Q: What does r²SCAN give for NaH (P63/mmc)?
A: The ΔE_f is -0.23 eV/atom.
Experimentally, NaH (Fm-3m) has a formation enthalpy of -56.44 kJ/mol (powder, 298 K, calorimetry).

Q: What does AM05 give for Pd(Hf)[0] in Hf₃PdNiAuAl₃ (P3, no. 143) (cell size N_atoms = 27)?
A: The DOS near E_F (about ±0.4 eV) is 0.574 states/eV per atom.

Task: estimate the r2SCAN + spin-orbit coupling result for Rb2NaAlP2 (Ibam).
Answer: valence-band spin splitting 0.00 meV, valence-band spin-splitting constant 0.00 eV Å, SOC-induced conduction-band spin splitting 0.00 meV and k-linear conduction-band spin-splitting coefficient 0.00 eV Å

Task: estimate the SOGGA result for V6MnCo (Amm2) (remark: doubtful: it includes the strain energy of another functional's geometry).
Answer: ΔE_f -0.16 eV/atom

Q: What does r²SCAN give for SrTaSbO₆ (P3̄1c, no. 163)?
A: The oxygen 2p occupation number per atom is 5.0 and the band center ε_2p − E_VBM of occupied O states is -1.72 eV.

Task: estimate the r2SCAN+SOC result for scandium monogermanide (P2₁/m, no. 11).
Answer: DOS near E_F (about ±0.4 eV) 0.473 states/eV per atom

Q: What does r2SCAN + spin-orbit coupling give for AgAlGeTe4 (I-4) (remark: The undoped crystal's own electrons and holes change the coefficient by 10 μV/K or more up to 10¹⁸ per cm³ at 600 K and up to 10¹⁹ at 900 K, and the second set's often at heavier doping and lower temperature too. Those values hang on the gap, and on giving electrons and holes the same relaxation time. r2SCAN usually makes a gap too narrow. HSE06 gives these bands a gap of 0.88 eV)?
A: The undoped conductivity σ along lattice vector a divided by scattering time τ at 300 K is 6.3e-05 ×10¹⁸ per Ω m s, the undoped conductivity σ along lattice vector a divided by scattering time τ at 600 K is 0.020 ×10¹⁸ per Ω m s, the undoped conductivity σ along lattice vector a divided by scattering time τ at 900 K is 0.18 ×10¹⁸ per Ω m s, the c-axis electrical conductivity per relaxation time σ/τ of the undoped material at 300 K is 5.8e-05 ×10¹⁸ per Ω m s, the c-axis electrical conductivity per relaxation time σ/τ of the undoped material at 600 K is 0.022 ×10¹⁸ per Ω m s and the c-axis electrical conductivity per relaxation time σ/τ of the undoped material at 900 K is 0.22 ×10¹⁸ per Ω m s.

Q: What does r²SCAN give for the (101) face of MnIrAl₂ (P4/mmm, no. 123)?
A: The E_surf is 1.98 J m-2.

Task: estimate the r²SCAN result for CaYNi₂P₂ (P3̄m1, no. 164).
Answer: principal component of the electric field gradient at the calcium site -1.31 ×10²¹ V/m², η_Q(Ca) 0.00, Ca quadrupolar coupling constant C_Q (absolute value) 1.29 MHz, highest ν_NQR(Ca) 0.277 MHz, principal component of the electric field gradient at the yttrium site -2.02 ×10²¹ V/m² and η_Q(Y) 0.00

Q: What does r²SCAN give for NaLaNb₂O₇ (I4̄m2, no. 119)?
A: The La quadrupolar coupling constant C_Q (absolute value) is 19.2 MHz, the highest ν_NQR(La) is 4.11 MHz, the principal component of the electric field gradient at the niobium site is -4.55 ×10²¹ V/m², the η_Q(Nb) is 0.02, the Nb quadrupolar coupling constant C_Q (absolute value) is 35.2 MHz and the highest ν_NQR(Nb) is 5.87 MHz.

Q: What does r²SCAN give for LaMgCu2 (Pmmn)?
A: The bare Drude plasma energy is 3.90 eV, the lowest bare plasma energy over all polarisations is 3.00 eV, the lowest plasmon frequency is 11.83 eV, the quasi-static Q_LSPR (−ε_1/ε_2) at 633 nm is 0.35, the total solar absorptance of an opaque surface is 38 % and the visible light transmittance of a 10 nm film is 31 %.

Q: What does r²SCAN give for Y₂NiAl₂ (Immm, no. 71)?
A: The minimum Ni–Al interatomic distance is 2.47 angstrom and the minimum Y–Al interatomic distance is 3.11 angstrom.

Task: estimate the r2SCAN+U+rVV10 result for RbCrCl₃ (C2/c, no. 15).
Answer: hole effective mass at 2° from the normal to the bc plane 6.2 m_0, effective mass of holes in the b direction 16 m_0 and effective hole mass along a direction tilted 2° from the c axis 49 m_0

Q: What does r2SCAN+rVV10 give for MgAu4Bi5 (C2/m)?
A: The minimum Mg–Au interatomic distance is 2.76 angstrom and the minimum Au–Bi interatomic distance is 2.77 angstrom.

Task: estimate the r2SCAN+D4 result for Bi2ZnTiO6 (Cm).
Answer: bulk elastic modulus 33 GPa

Task: estimate the r²SCAN result for the La 3d core level of La₂MgNi₂ (P4/mbm, no. 127) (reference: fcc lanthanum, in space group 225).
Answer: initial-state shift -0.66 eV

Q: What does r2SCAN+rVV10 give for Hg₂SiF₅ (Cm, no. 8)?
A: The mercury 5d occupation number per atom is 10, the centroid of the occupied Hg 5d PDOS (E_F = 0) is -6.17 eV, the silicon 3p occupation number per atom is 0.7, the centroid of the occupied Si 3p PDOS (E_F = 0) is -7.32 eV, the fluorine 2p occupation number per atom is 5.7 and the centroid of the occupied F 2p PDOS (E_F = 0) is -5.75 eV.

Q: What does r²SCAN give for SrGaTaO₅ (C2/c, no. 15)?
A: The harmonic average of the effective mass of holes over crystal directions is 2.567 m_0.

Task: estimate the r2SCAN+rVV10 result for hexagonal InN(112̄0)/tetragonal GeO₂(110).
Answer: work of separation 1.29 J m-2, minimum distance across the interface d_min 2.09 angstrom and interfacial dipole shift -2.02 eV

Task: estimate the r2SCAN+rVV10 result for F-43m GaSb(110) on F-43m SiC(110).
Answer: work of separation 1.50 J m-2, minimum distance across the interface d_min 2.07 angstrom and interfacial dipole shift -0.31 eV

Q: What does r2SCAN+rVV10 give for zinc-blende BeSe (F-43m)?
A: The density ρ is 4.28 g cm⁻³, the decomposition energy ΔE_d (compound minus competing phases) is -943 meV atom⁻¹ and the cohesive energy (E_coh) is 4.24 eV/atom.
Measurements on it find a density of 4.315 g/cm³ (sphalerite) and a cohesive energy of 725 kJ/mol (heats of formation).

Task: estimate the r2SCAN+rVV10 result for rhombohedral AgScO₂(112̄0)/tetragonal ZrO₂(101).
Answer: work of separation 1.34 J m-2, minimum distance across the interface d_min 2.00 angstrom and interfacial dipole shift -1.30 eV

Task: estimate the r2SCAN+rVV10 result for Li4La3Sb4 (Immm).
Answer: ΔE_f -1.10 eV/atom

Task: estimate the r²SCAN result for ZrNi₂Si₂ (I4/mmm, no. 139).
Answer: electron-phonon resistivity at 300 K 12.0 micro-ohm cm

Task: estimate the r²SCAN result for SrRu₂Ga₅ (Immm, no. 71) (+3% shear, axes [010] and [100]).
Answer: DOS near E_F (about ±0.2 eV) 0.504 states/eV per atom, E_strain 2.269 meV atom⁻¹ and stress in shear 1.299 GPa

Task: estimate the r2SCAN+U result for Li₂CaUF₈ (I4̄, no. 82).
Answer: shear modulus G 27 GPa and elastic modulus (E) 72 GPa

Task: estimate the rev-vdW-DF2 result for Ti2NbMoS8 (Pmm2) (+1% uniaxial strain along [100]).
Answer: DOS near E_F (about ±0.4 eV) 0.506 states/eV per atom, E_strain 0.742 meV atom⁻¹ and uniaxial stress (tension positive) 1.491 GPa

Q: What does r2SCAN+U give for Ag2MgO4 (I41/amd)?
A: The density ρ is 5.38 g cm⁻³ and the decomposition energy ΔE_d (compound minus competing phases) is 119 meV atom⁻¹.

Task: estimate the r2SCAN+rVV10 with HSE06 band edges result for tetragonal BiOBr(001)/monoclinic NdS₂(100) (remark: 4f levels left out).
Answer: valence band offset (BiOBr relative to NdS₂) -2.15 eV and conduction band offset (BiOBr relative to NdS₂) -0.368 eV

Q: What does r2SCAN+U give for Rb₂WClF₆ (P1, no. 1)?
A: The principal component of the electric field gradient at the tungsten site is -26.2 ×10²¹ V/m², the η_Q(W) is 0.54, the principal component of the electric field gradient at the chlorine site is -1.02 ×10²¹ V/m², the η_Q(Cl) is 0.66, the Cl quadrupolar coupling constant C_Q (absolute value) is 2.01 MHz and the highest ν_NQR(Cl) is 1.08 MHz.

Task: estimate the r²SCAN result for the (Au_Pd + Pd_Au) defect complex in PdAu₂F₈ (P2₁/c, no. 14) (charge: 0).
Answer: site-exchange energy for two neighboring atoms 1.28 eV

Task: estimate the r²SCAN result for the (101̄0) face of Ba₃CaIr₂O₉ (P3̄m1, no. 164) (outermost layer a half-occupied layer of BaCaO, subsurface 2 O).
Answer: electron work function 2.58 eV